Calculated properties

According to PET-OMAD-S (machine-learned potential), NbC in P6<sub>3</sub>/mmc has a S(298.15 K) of 33.54 J/(mol K). As measured, NbC (Fm-3m) has a standard entropy of 8.9 cal/(mol K) (298 K).
According to PBEsol, quasi-harmonic to first order, at constant pressure, Zr<sub>3</sub>Ir<sub>3</sub>BeP<sub>2</sub> in P-62m has a constant-pressure heat capacity at 300 K calculated with PBEsol of 205.2 J/(mol K).
At the PBEsol level, full-Heusler LiIrGa<sub>2</sub> shows a lowest optical phonon frequency at Γ (imaginary shown as negative) of 149.1 cm^-1, an α<sub>V</sub>/3 (300 K) of 12.81 ppm/°C, an average Grüneisen parameter at 300 K of 1.914, a heat capacity C<sub>p</sub> at 300 K of 94.08 J/(mol K) and a S(298.15 K) of 132.12 J/(mol K).
According to PBEsol, β-MgPd<sub>3</sub> has a lowest optical phonon frequency at Γ (imaginary shown as negative) of 140.1 cm^-1, an α<sub>V</sub>/3 (300 K) of 11.94 ppm/°C, an average Grüneisen parameter at 300 K of 2.023, a heat capacity C<sub>p</sub> at 300 K of 98.64 J/(mol K) and a S(298.15 K) of 136.92 J/(mol K).
According to PBEsol, fcc Ca has an α<sub>V</sub>/3 (300 K) of 20.24 ppm/°C, an average Grüneisen parameter at 300 K of 1.066, a heat capacity C<sub>p</sub> at 300 K of 25.61 J/(mol K) and a S(298.15 K) of 42.18 J/(mol K). As measured, Ca (Fm-3m) has a linear thermal expansion coefficient of 22 10⁻⁶/K (fcc, 298 K), a Grüneisen parameter of 1.1 (298 K, approximate), a heat capacity of 26 J/(mol K) (298 K) and a standard entropy of 41.42 J/(mol K) (α, 298.15 K).
According to PBEsol, harmonic, RbNbCl<sub>6</sub> in R-3 (element: Rb) has a ratio of upper to lower edge frequency of the lowest phonon band gap (PBEsol, 1 if no gap) of 1.49, an E<sub>ZPE</sub> from PBEsol phonons of 27.8 meV atom⁻¹, a vibrational entropy at 298 K (PBEsol) of 340.0 J/(mol K), a PBEsol harmonic phonon heat capacity C<sub>V</sub> at 298 K of 187.2 J/(mol K), a normalized first moment of the Rb partial phonon DOS (PBEsol) of 41 cm^-1 and a Rb RMS thermal displacement per Cartesian direction at 298 K from PBEsol of 0.299 Å.
According to PET-MAD, harmonic, at constant volume, on a structure that the potential relaxed and DFT didn't, Th<sub>3</sub>Pt<sub>3</sub>Sb<sub>4</sub> in I-43d has a harmonic phonon heat capacity at 298 K calculated with a machine-learned potential of 243 J/(mol K).
At the PBEsol level, gamma TiAl shows a lowest optical phonon frequency at Γ (imaginary shown as negative) of 270.4 cm^-1, an α<sub>V</sub>/3 (300 K) of 9.223 ppm/°C, an average Grüneisen parameter at 300 K of 1.387, a heat capacity C<sub>p</sub> at 300 K of 46.14 J/(mol K) and a S(298.15 K) of 48.32 J/(mol K). As measured, TiAl (δ) has a standard entropy of 52.3 J/(mol K) (298 K). As measured, TiAl (L1_0, P4/mmm) has a linear thermal expansion coefficient of 11 10⁻⁶/K.
According to PBEsol, TaPd<sub>2</sub> in Immm has a lowest optical phonon frequency at Γ (imaginary shown as negative) of 121.5 cm^-1, an α<sub>V</sub>/3 (300 K) of 8.527 ppm/°C, an average Grüneisen parameter at 300 K of 2.247, a heat capacity C<sub>p</sub> at 300 K of 74.22 J/(mol K) and a S(298.15 K) of 108.57 J/(mol K).
According to PBEsol, zinc-blende BP in F-43m has an α<sub>V</sub>/3 (300 K) of 2.861 ppm/°C, an average Grüneisen parameter at 300 K of 0.690, a heat capacity C<sub>p</sub> at 300 K of 29.38 J/(mol K) and a S(298.15 K) of 19.952 J/(mol K). Experiment gives BP (F-43m) a linear thermal expansion coefficient of 3.65 10⁻⁶/K (zincblende), a heat capacity of 29.6 J/(mol K) (cubic) and a standard entropy of 6.4 cal/(mol K) (cubic, 298 K).
At the a learned potential, harmonic, on a structure that the potential relaxed and DFT didn't level, TiReOsSb in P4/nmm (element: Sb) shows an upper-to-lower edge frequency ratio of the lowest phonon band gap (machine-learning potential, 1 if no gap) of 1.08, a zero-point energy from a machine-learned potential of 32.7 meV atom⁻¹, a vibrational contribution to the entropy at T = 298 K (ML potential) of 126.8 J/(mol K), an average vibrational frequency of Sb from a machine-learning potential of 178 cm^-1 and a single-axis rms vibrational amplitude of antimony at 298 K with a machine learning interatomic potential of 0.055 Å.
At the PET-OMAD, harmonic (on a structure that the potential relaxed and DFT didn't) level, Tl<sub>2</sub>YCuSe<sub>3</sub> in R3m (element: Cu) shows an upper-to-lower edge frequency ratio of the lowest phonon band gap (machine-learning potential, 1 if no gap) of 1, a zero-point energy from a machine-learned potential of 18.9 meV atom⁻¹, a vibrational contribution to the entropy at T = 298 K (ML potential) of 336.0 J/(mol K), a harmonic phonon heat capacity at 298 K calculated with a machine-learned potential of 170.1 J/(mol K), an average vibrational frequency of Cu from a machine-learning potential of 117 cm^-1 and a single-axis rms vibrational amplitude of copper at 298 K with a machine learning interatomic potential of 0.146 Å.
According to PET-OMAD-S (machine-learned potential), hcp Ag in P63/mmc has a lowest optical phonon frequency at Γ (imaginary shown as negative) of 75.69 cm^-1, an α<sub>V</sub>/3 (300 K) of 12.43 ppm/°C, a basal-plane linear expansion coefficient α<sub>⊥</sub> at 300 K of 42.17 ppm/°C, an α<sub>c</sub> at 300 K of -47.06 ppm/°C, an average Grüneisen parameter at 300 K of 1.765 and a heat capacity C<sub>p</sub> at 300 K of 24.76 J/(mol K). Experiment gives Ag (Fm-3m) a linear thermal expansion coefficient of 18.9 10⁻⁶/K (298 K, CRC Handbook value), a Grüneisen parameter of 2.4 (300 K, nominal value) and a heat capacity of 25.3 J/(mol K) (bulk). Experiment gives Ag (cubic, Fm-3m) a linear thermal expansion coefficient of 20 10⁻⁶/K (298 K).
According to PBEsol, AgCuAl<sub>2</sub> in P-6m2 has a S(298.15 K) of 133.40 J/(mol K).
At the PET-MAD, harmonic (on a structure that the potential relaxed and DFT didn't) level, MgAgSb in C2/m shows an upper-to-lower edge frequency ratio of the lowest phonon band gap (machine-learning potential, 1 if no gap) of 1.03, a zero-point energy from a machine-learned potential of 21.7 meV atom⁻¹, a vibrational contribution to the entropy at T = 298 K (ML potential) of 128.4 J/(mol K) and a harmonic phonon heat capacity at 298 K calculated with a machine-learned potential of 72.6 J/(mol K).
According to PET-OMAD-S (machine-learned potential), BaCd<sub>2</sub>Sb<sub>2</sub> in P-3m1 has a lowest optical phonon frequency at Γ (imaginary shown as negative) of 37.90 cm^-1, an α<sub>V</sub>/3 (300 K) of 9.073 ppm/°C, an average Grüneisen parameter at 300 K of 0.831, a heat capacity C<sub>p</sub> at 300 K of 123.30 J/(mol K) and a S(298.15 K) of 248.40 J/(mol K).
At the PET-OMat, anharmonic (SCPH), at 300 K (on a structure that the potential relaxed and DFT didn't) level, HgNiF<sub>6</sub> in R-3 (temperature: 300) shows a V(300 K) from SCPH with an ML potential of 13.92 Å^3/atom and a S<sub>vib</sub> (300 K, SCPH, MLIP) of 216.8 J/(mol K).
At the PBEsol, quasi-harmonic to first order, at constant pressure, with the electrons' part, if any level, LiTb<sub>2</sub>CdPb<sub>2</sub> in P3m1 shows a constant-pressure heat capacity at 300 K calculated with PBEsol of 148.2 J/(mol K).
According to PBEsol, harmonic, K<sub>3</sub>Rh<sub>6</sub>Ge<sub>2</sub>Sb<sub>4</sub> in I4/mmm has a ratio of upper to lower edge frequency of the lowest phonon band gap (PBEsol, 1 if no gap) of 1, an E<sub>ZPE</sub> from PBEsol phonons of 28.0 meV atom⁻¹, a vibrational entropy at 298 K (PBEsol) of 555 J/(mol K) and a PBEsol harmonic phonon heat capacity C<sub>V</sub> at 298 K of 356 J/(mol K).
According to PBEsol, smithsonite (ZnCO<sub>3</sub>) (at 5 GPa) has a lowest optical phonon frequency at Γ (imaginary shown as negative) of 146.5 cm^-1, an α<sub>V</sub>/3 (300 K) of 8.579 ppm/°C, an average Grüneisen parameter at 300 K of 1.341, a heat capacity C<sub>p</sub> at 300 K of 78.35 J/(mol K) and a S(298.15 K) of 77.05 J/(mol K). When ZnCO3 (R-3c) at ambient pressure is measured, the heat capacity is 79.7 J/(mol K) (298 K) and the standard entropy is 82.4 J/(mol K) (298.15 K). When ZnCO3 (calcite type, R-3c) at ambient pressure is measured, the linear thermal expansion coefficient is 23.51 10⁻⁶/K (along c, 298 K).
According to PET-OMAD-S (machine-learned potential), L21 NbRu<sub>2</sub>Al (at 6 GPa) has a lowest optical phonon frequency at Γ (imaginary shown as negative) of 217.3 cm^-1, an α<sub>V</sub>/3 (300 K) of 5.867 ppm/°C, an average Grüneisen parameter at 300 K of 1.700, a heat capacity C<sub>p</sub> at 300 K of 90.20 J/(mol K) and a S(298.15 K) of 98.44 J/(mol K).
At the PBEsol, harmonic level, RbInSn<sub>2</sub>Se<sub>6</sub> in P1 (element: Rb) shows an E<sub>ZPE</sub> from PBEsol phonons of 21.9 meV atom⁻¹, a vibrational entropy at 298 K (PBEsol) of 461 J/(mol K), a normalized first moment of the Rb partial phonon DOS (PBEsol) of 43 cm^-1 and a Rb-sublattice mean force constant with the PBEsol functional of 10 N/m.
According to PET-OMAD-S (machine-learned potential), AlB2-type YB2 in P6/mmm (at 4 GPa) has a lowest optical phonon frequency at Γ (imaginary shown as negative) of 354.6 cm^-1, an α<sub>V</sub>/3 (300 K) of 4.758 ppm/°C, a basal-plane linear expansion coefficient α<sub>⊥</sub> at 300 K of 4.819 ppm/°C, an α<sub>c</sub> at 300 K of 4.634 ppm/°C, an average Grüneisen parameter at 300 K of 0.944 and a heat capacity C<sub>p</sub> at 300 K of 53.40 J/(mol K). Measurements on YB2 (P6/mmm) at ambient pressure find a linear thermal expansion coefficient of 9.4 10⁻⁶/K (in the basal plane, 300 to 900 K) and a linear thermal expansion coefficient of 8.5 10⁻⁶/K (along c, 300 to 900 K).
At the PBEsol level, Ga<sub>2</sub>AlP<sub>2</sub>Sb in I-4m2 shows a lowest optical phonon frequency at Γ (imaginary shown as negative) of 62.56 cm^-1, an α<sub>V</sub>/3 (300 K) of 4.802 ppm/°C, an average Grüneisen parameter at 300 K of 0.637, a heat capacity C<sub>p</sub> at 300 K of 133.92 J/(mol K) and a S(298.15 K) of 173.76 J/(mol K).